Calculated properties

HSE06 hybrid DFT gives the K$_2$OsBr$_6$(001) surface (C2/m) (11.9 Å film) a theoretical band gap of 1.38 eV.
r2SCAN meta-GGA predicts that Rb$_2$PtH$_4$ (P4$_2$/mnm) has a theoretical band gap of 3.64 eV.
HSE06 hybrid DFT gives CoO2 (Pnma) a theoretical band gap of 1.66 eV.
r2SCAN meta-GGA predicts that NiTi2O5 (Cmcm) has a theoretical band gap of 1.56 eV.
PBEsol+DMFT gives VAsSiO (Pmma) a theoretical band gap of 0.00 eV.
HSE06 hybrid DFT predicts that ordered Ba$_{0.8}$Sr$_{0.2}$Te (R$\bar{3}$m) has a theoretical band gap of 2.31 eV.
DSH predicts that delafossite AgInO$_2$ (-1% uniaxial strain along [11-20]) has a theoretical band gap of 2.31 eV. Experimentally, unstrained AgInO2 (3-layer polytype, R-3m) has a band gap of 2.1 eV (powder, diffuse reflectance).
r2SCAN meta-GGA predicts that Sc$_3$AuZn$_8$ (R3m) has a theoretical band gap of 0.00 eV.
HSE06 hybrid DFT gives Ca$_5$V$_3$O$_{13}$ (P6$_3$/m) a theoretical band gap of 3.43 eV.
PBEsol+DMFT predicts that a (0001) film of MnAu$_3$ (about 9 Å thick) (remark: not the ground state) has a theoretical band gap of 0.00 eV.
HSE06 hybrid DFT gives Ga6AlN7 (I-4m2) a theoretical band gap of 3.32 eV.
HSE06 hybrid DFT gives Cs$_6$MgTl$_6$Ge$_6$ (R$\bar{3}$) a theoretical band gap of 1.17 eV.
r2SCAN+U predicts that CeU$_3$O$_8$ (Cmmm) has a theoretical band gap of 0.00 eV.
GGA-PBEsol predicts that Al3BNAs3 (Cm) has a theoretical band gap of 0.00 eV.
PBEsol+DMFT gives Cr$_8$N (P4$_2$/mnm) a theoretical band gap of 0.00 eV.
r2SCAN meta-GGA predicts that Sr$_2$BiZrO$_6$ (P2$_1$/c) has a theoretical band gap of 0.00 eV.
HSE06 hybrid DFT predicts that Ce$_6$TaO$_{12}$ (R$\bar{3}$) has a theoretical band gap of 0.00 eV.
HSE06 hybrid DFT predicts that Rb$_2$MoOBr$_5$ (I4mm) has a theoretical band gap of 2.54 eV.
rev-vdW-DF2 predicts that Mg2ZnCdTe4 (Pm) (-2.4% biaxial strain in the (001) plane) has a theoretical band gap of 1.42 eV.
DSH predicts that ZnTe (R3m) has a theoretical band gap of 2.58 eV. Experiment gives ZnTe (cubic, F-43m) a band gap of 2.26 eV (300 K).
SCAN predicts that ZrPtSi (P6$_3$mc) has a theoretical band gap of 0.00 eV.
TM gives NbReMo2Se8 (Pmm2) (+1.5% biaxial strain in the (010) plane) a theoretical band gap of 0.00 eV.
HSEsol predicts that MgS (F$\bar{4}$3m) has a theoretical band gap of 4.40 eV.
HSE06 hybrid DFT gives Cs$_2$GeS$_3$ (Cmce) a theoretical band gap of 2.65 eV.